Simulation summary

Crystal; Symmetry; experimental value; Functional; Result
clinopyroxene MgCaGe2O6; -; -; r²SCAN; "most intense Raman peak 845 cm⁻¹; integrated intensity of the strongest Raman line as a percentage of the total 34; Raman efficiency (strongest line) 110 ×10⁻⁹ per cm per sr; total Raman scattering efficiency 320 ×10⁻⁹ per cm per sr; isotropic average of the electronic dielectric tensor 3.20"
Cu2Lu3CsTe6; No. 12; -; r2SCAN+rVV10; "5p orbital population per Cs atom (occupied states) 6.0; barycentre of the filled part of the Cs 5p band referenced to the valence band edge E_v -9.45 eV; 5d orbital population per Lu atom (occupied states) 2.0; 4f orbital population per Lu atom (occupied states) 14; barycentre of the filled part of the Lu 4f band referenced to the valence band edge E_v -5.52 eV; 3d orbital population per Cu atom (occupied states) 9.8"
Hf2Ge; No. 140; -; r²SCAN; "σ_abs/V for a small spherical nanoparticle in water at λ = 400–700 nm 13 μm²/μm³; σ_abs/V for a small spherical nanoparticle in water at λ = 700–1350 nm 5.5 μm²/μm³"
FeHfCl6; C2/c; FeHfCl6 (P-31c): volume 25.10 Å³/atom (diffraction); r2SCAN+U+rVV10; volume 25 Å^3/atom